Task: give the experimental result for La2NiO4 (Ruddlesden-Popper type, I4/mmm, 14 atoms per cell).
Answer: unit cell volume 189.3 Å³, or 13.52 Å³ per atom

Task: give the experimental result for Cu2In (NiAs type, P63/mmc, 6 atoms per cell).
Answer: unit cell volume 82.74 Å³, or 13.79 Å³ per atom

Task: give the experimental result for Li2S (anti-fluorite, Fm-3m, Z = 4, 298 K).
Answer: unit cell volume 187.1 Å³, or 15.60 Å³ per atom

Task: give the experimental result for HoInAu2 (Fm-3m, Z = 4).
Answer: unit cell volume 324.2 Å³, or 20.27 Å³ per atom